DFT results

| formula | space group | system | theory | remark | result | lab value |
|---|---|---|---|---|---|---|
| ZrTaN3 | Pnma | double counting: following, bands: pbesol, kelvin: 600 | PBEsol+DMFT at 600 K | - | DMFT magnetic-ion character of the band-edge states (lesser of the two edge values, 0 if there is no gap or a broad band defines it) 0.00 % | - |
| Ir3Ge4 | Pnma | - | DFT (r2SCAN) | - | plasma frequency ω$_{p}$ 3.15 eV; rms electron group velocity at E$_{F}$ 7.04 ×10⁵ m/s; ρ$_{0}$ × λ 35.6 ×10⁻¹⁶ Ω m²; lowest plasma frequency ω$_{p}$ 1.82 eV; maximum Drude plasma frequency 4.41 eV; product of resistivity and electron mean free path along the most favourable axis 18.2 ×10⁻¹⁶ Ω m² | - |
| intermetallic Ba$_{2}$RhSn$_{2}$ | C2/m | - | DFT (r2SCAN) | - | ΔH$_{f}$ -0.67 eV atom⁻¹ | - |
| TiO$_{2}$(B) | - | - | HSE06+BSE | - | E$_{b}$ (lowest direct exciton) 0.557 eV; excitation energy of the lowest-lying bright excitonic state 4.011 eV; index of refraction at 589 nm (excitons included) 2.480 | TiO2 (phase not stated): refractive index 2.7 (at 632 nm, 298 K); TiO2 (rutile, P42/mnm): exciton binding energy 6 meV, or 0.006 eV |
| vanadium germanide V$_{5}$Ge | Cmmm | biaxial ε$_{∥}$ = +0.75%, (100) plane | PET-OMat-S (machine-learned potential) | - | volume 13.6 A^3/atom | - |
| manganese tantalum oxide MnTaO$_{4}$ | C2/m | - | r²SCAN+U | - | maximum spin moment within an atomic sphere 3.25 μB | - |
| cesium gadolinium tungsten oxide CsGdW$_{2}$O$_{8}$ | P$\bar{3}$m1 | - | DFT (r2SCAN) | - | in-plane (ab) hole effective mass 8.9 mₑ; effective hole mass along the crystallographic c axis 5.3 mₑ | - |
| intermetallic Ti$_{7}$WRu$_{6}$ | R$\bar{3}$ | (3$\bar{1}$$\bar{2}$1) facet | DFT (r2SCAN) | - | surface formation energy 3.02 J m⁻² | - |
| CrSi | P213 | - | DFT (r2SCAN) | - | ΔH$_{f}$ -0.17 eV atom⁻¹ | formation enthalpy -12.7 kcal/mol (298 K) |
| Zn$_{2}$SnTe$_{2}$Se$_{2}$ | P2 | external pressure of 4 GPa | hybrid DFT (HSE06) | doubtful: the k-points may have missed a band edge, or a crossing of bands | theoretical bandgap 0.54 eV | - |
| Li$_{2}$Ag(CO$_{3}$)$_{2}$ | P$\bar{1}$ | - | DFT (r2SCAN) | - | density-of-states mass of conduction electrons 19 mₑ; conduction-band effective DOS at 300 K 2e+21 cm^-3; spacing of the two lowest conduction bands in the spin channel of the CBM 3.78 eV; effective mass of holes 5.3 mₑ; density of states effective mass of holes 13 mₑ; N$_{V}$ (300 K) 1.1e+21 cm^-3 | - |
| lanthanum lutetium silicide La$_{2}$LuSi$_{2}$ | P4/mbm | - | DFT (r2SCAN) | - | interband ε$_{2}$ at 3 eV 13; interband ε$_{2}$ at 5 eV 8.4 | - |
| intermetallic ScMn$_{6}$Fe$_{6}$ | Immm | - | DFT (r2SCAN) | - | density of states at the Fermi level 0.64 per eV per atom | - |
| zirconium iridium nitride Zr$_{6}$IrN | P$\bar{1}$ | - | DFT (r2SCAN) | - | shear modulus G 61.8 GPa; elastic modulus 160 GPa; Poisson ratio (ν) 0.29; ρ$_{calc}$ 8.08 g/cc; K 126 GPa; universal elastic anisotropy index 0.66 | - |
| francium ytterbium manganese selenide FrYbMnSe$_{3}$ | Cmcm | - | r²SCAN+rVV10 | - | theoretical bandgap 0.00 eV | - |
| intermetallic Mg$_{2}$Cu$_{3}$Zn | P6$_{3}$/mmc | - | DFT (r2SCAN) | - | interband ε$_{2}$ at 3 eV 7.3; interband ε$_{2}$ at 5 eV 3.9 | - |
| LuSbO4 | I41/a | - | DFT (r2SCAN) | - | ΔH$_{f}$ -2.55 eV atom⁻¹ | - |
| silver bismuth zirconium sulfide AgBiZrS$_{4}$ | Imma | - | DFT (r2SCAN) | - | Pugh's ratio B/G 2.76; longitudinal elastic wave velocity (v$_{l}$) 4.23 km s⁻¹; transverse sound velocity 2.09 km s⁻¹; average sound velocity 2.35 km s⁻¹; Debye temp. 242 K; minimum phonon thermal conductivity 0.56 W m⁻¹ K⁻¹ | - |
| Rb$_{2}$Mo$_{3}$O$_{9}$(SeO$_{3}$) | P6$_{3}$ | (10$\bar{1}$0) facet, top layer a half-occupied layer of O, then a half-occupied layer of O and O | DFT (r2SCAN) | - | surface formation energy 0.36 J m⁻² | - |
| hcp Ni | - | - | SOGGA | - | DOS near E$_{F}$ (about ±0.4 eV) 1.637 states/eV per atom; spin polarization near the Fermi level -71.06 %; maximum atom-resolved spin moment 0.649 μB | Ni (Fm-3m): ordered moment 0.62 μB (for Ni, neutron scattering) |
| CdZnTeSe | I2$_{1}$2$_{1}$2$_{1}$ | - | r²SCAN+rVV10 and r²SCAN | - | elastic stiffness constant C$_{44}$ 26.6 GPa; elastic stiffness constant C$_{55}$ 26.9 GPa; elastic stiffness constant C$_{66}$ 27.6 GPa | - |
| Tl$_{3}$SbS$_{3}$ | R3m | Cl$_\text{S}$ | DD-RSH-CAM | further charges may be stable | (+/−) thermodynamic transition level above the valence band edge 1.63 eV; (+/−) thermodynamic transition level below the conduction band edge 0.36 eV | - |
| strontium tin oxide SrSnO$_{3}$ | C2/m | - | r²SCAN + SOC | - | valence-band spin splitting Δ$_{v}$ 0.00 meV; valence-band spin-splitting constant 0.00 eV Å; CB spin splitting 0.00 meV; SOC-induced spin-splitting parameter α (conduction band) 0.00 eV Å | - |
| Zr$_{8}$C$_{4}$O$_{3}$ | C2/m | - | DFT (r2SCAN) | - | partial DOS of Zr 4d states at E$_{F}$ per eV and Zr atom 0.52; partial DOS of C 2p states at E$_{F}$ per eV and C atom 0.10; partial DOS of O 2p states at E$_{F}$ per eV and O atom 0.076 | - |